Calculated properties

Calculations on TiCuAgTe3 in C2/m, #12 with r2SCAN with spin–orbit coupling (remark: The undoped crystal's own electrons and holes change the coefficient by 10 μV/K or more up to 10¹⁹ per cm³ at 300 K, up to 10²⁰ at 600 K and up to 10²⁰ at 900 K, and the second set's often at heavier doping and lower temperature too. Those values hang on the gap, and on giving electrons and holes the same relaxation time. r2SCAN usually makes a gap too narrow. HSE06 gives these bands a gap of 0.46 eV) yield a relaxation-time-normalized conductivity at 300 K (undoped, third-highest principal value) of 0.27 ×10¹⁸ per Ω m s, a relaxation-time-normalized conductivity at 600 K (undoped, third-highest principal value) of 1.8 ×10¹⁸ per Ω m s and a relaxation-time-normalized conductivity at 900 K (undoped, third-highest principal value) of 3.8 ×10¹⁸ per Ω m s.
Calculations on Cu2O5S in C2/c, #15 with r2SCAN+U yield an average volume per atom of 11 Å3/atom. Experimentally, Cu2O5S (C2/m) has a volume of 11.94 Å³/atom (diffraction).
Calculations on Sr4LiSi4N8F in P4nc, #104 (at 600 K) with r2SCAN yield a median mean free path Λ of thermal energy carriers of 29 nm, a median phonon group velocity (heat-carrying modes) of 3.8 km/s and a thermal-conductivity-weighted median phonon lifetime of 5.6 ps.
With HSE06, we obtain for VAlO3 in P1, #1 a max. abs. magnetic moment per V atom (within atomic spheres) of 1.48 μB.
Calculations on C16H18Cs2N4O12V2 in P-1, #2 with r2SCAN+rVV10 yield a shear modulus of elasticity of 8.2 GPa, a Young modulus of 21.5 GPa, a ν of 0.31, a ρ of 2.34 g/cm3, a bulk modulus B of 15.6 GPa and a universal anisotropy index (5G_V/G_R + K_V/K_R − 6) of 6.8.
With r2SCAN+rVV10, we obtain for a neutral Br vacancy defect (VBr) in ScOBr in Pmmn, #59 (Br-rich) an unrelaxed defect formation energy of 3.94 eV and a net moment change of 1 μB.
With r2SCAN, we obtain for Au3Pd9La in C2/m, #12 an ε″ (interband, 0.5 eV) of 76, an ε″ (interband, 0.75 eV) of 50, an ε″ (interband, 1 eV) of 36, an ε″ (interband, 1.25 eV) of 31, an ε″ (interband, 1.5 eV) of 26 and an ε″ (interband, 2 eV) of 20.
With r2SCAN+rVV10 with HSE06 band edges, we obtain for interstitial As (As_i) in Sr2BaAs2 in P-3m1, #164 a charge-state transition level (+1/+2) referenced to the VBM of 0.29 eV, a charge-state transition level (+1/+2) under the CBM of 1.74 eV, a charge-state transition level (0/+1) referenced to the VBM of 0.91 eV, a charge-state transition level (0/+1) under the CBM of 1.11 eV, a charge-state transition level (-1/0) referenced to the VBM of 0.96 eV and a charge-state transition level (-1/0) under the CBM of 1.07 eV.
With r2SCAN+rVV10, we obtain for C26H26N2S4 in P1, #1 a S 3p orbital occupancy per atom of 3.8 and a mean energy of the filled sulfur 3p states measured from the valence band edge of -5.23 eV.
Calculations on 2L-AlSiTe3 with r2SCAN+rVV10 (remark: this method failed a lab check: work of separation) yield a separation energy per unit area of 0.25 J m⁻².
With r2SCAN+rVV10, we obtain for C6H15BrN2O4 in P21 an E_above_hull of 99 meV atom⁻¹, an atomization energy per atom of 4.25 eV per atom and a ρ of 1.65 g/cm3.
With r2SCAN+U, we obtain for AlFeLi4O6 in C2, #5 an E_above_hull of 0.0 meV atom⁻¹ and a ρ of 3.53 g/cm3.
With r2SCAN+rVV10, we obtain for Ca2P2S6 in C2/m an exfoliation energy (E_exf) of 12.8 meV/Å^2, an exfoliation energy per atom of 47 meV atom⁻¹, a monolayer ionization potential of 7.16 eV, a monolayer electron affinity of 4.16 eV and a monolayer thickness between outermost atomic centers of 3.37 angstrom.
With r2SCAN, we obtain for RhFeTi2 in P4/mmm, #123 a net spin moment of 0.2 Bohr magnetons per atom.
With r2SCAN, we obtain for MnRh3H4 in Pm-3m a magnetic moment on the manganese atom of 3.56 μB and a magnetic moment on the rhodium atom of 0.53 μB.
Calculations on CrLi8 in I4/mmm with r2SCAN (remark: without LO-TO splitting) yield a highest-frequency Γ mode without LO–TO splitting of 329 1/cm.
With r2SCAN, we obtain for Cu3GeO4 in C2/m, #12 a formation energy of -1.1 eV per atom.
Calculations on Y3ScIn12 in P4/mmm with r2SCAN yield a spectral width of the hyperbolic regime of 0.00 eV and an average imaginary part of the interband relative permittivity (800–2500 nm) of 35.
Calculations on Ag5YBa2S6 in C2/m, #12 (at 300 K) with r2SCAN yield a frequency at which the normalised accumulated lattice thermal conductivity reaches 50% of 35 1/cm and a frequency at which the normalised accumulated lattice thermal conductivity reaches 90% of 137 1/cm.
With optB88-vdW, we obtain for In2TiCl6 in C2/m (remark: without LO-TO splitting) a highest-frequency Γ mode without LO–TO splitting of 329 1/cm.
Calculations on CaAg2F8 in I422 with r2SCAN yield an Ag 4d orbital occupancy per atom of 8.9, a mean energy of the filled silver 4d states measured from the valence band edge of -3.00 eV, a F 2p orbital occupancy per atom of 5.6 and a mean energy of the filled fluorine 2p states measured from the valence band edge of -2.14 eV.
With r2SCAN, we obtain for ZnCuTi4 in P4/mmm, #123 a reflectivity at 450 nm of 56 %, a reflectivity at 550 nm of 59 %, a reflectivity at 633 nm of 59 % and a reflectivity at 650 nm of 59 %.
With r2SCAN, we obtain for LiMgAlSe3 in Cm a ρ of 3.38 g/cm3, a decomposition energy ΔE_d (compound minus competing phases) of 25 meV atom⁻¹ and an atomization energy per atom of 3.73 eV per atom.
With r2SCAN+rVV10 shifted to the HSE06 gap, we obtain for anti-Ruddlesden–Popper Ba4As2O a n_⊥c (λ = 589 nm) of 3.14 and a real part of the refractive index for E ∥ c at 589 nm of 3.28.
Calculations on ScCu8Au3 in P3m1 with r2SCAN yield a spectral position of the reflectivity minimum of 550 nm and a reflectivity at the dip wavelength of 57 %.
With HISS, we obtain for CoHgC4N4Se4 in I-4, #82 (+1.6% biaxial strain in the (001) plane) a m_e* of 6.67 m_0.
With r2SCAN, we obtain for Ti2ZrH4 in Fd-3m, #227 an orbital-resolved DOS at E_F for Zr 4d (eV⁻¹ per Zr atom) of 0.061, an orbital-resolved DOS at E_F for Ti 3d (eV⁻¹ per Ti atom) of 0.13 and an orbital-resolved DOS at E_F for H 1s (eV⁻¹ per H atom) of 0.002.
With r2SCAN, we obtain for MgLa3P2N6 in P-3m1, #164 a real dielectric function ε_1(633 nm) of 6.6 and an imaginary part of the dielectric function at 633 nm of 0.99.
Calculations on LaSiO3F in P-62c, #190 with r2SCAN yield a shear modulus of elasticity of 47.1 GPa, a Young modulus of 124 GPa, a ν of 0.32, a ρ of 4.93 g/cm3, a bulk modulus B of 113 GPa and a universal anisotropy index (5G_V/G_R + K_V/K_R − 6) of 0.18.
Calculations on Ta2CrSe2S4 in R3m, #160 with r2SCAN+rVV10 yield a calculated E_gap of 0.0 eV.
Calculations on TaW2Mo5 in P4/mmm with HSE06 yield a mean density of states in a window of roughly ±0.4 eV centred on E_F of 0.367 states/eV per atom.
With r2SCAN+rVV10, we obtain for Ga2PbI2Br2 in C2/m, #12 an average volume per atom of 36 Å3/atom.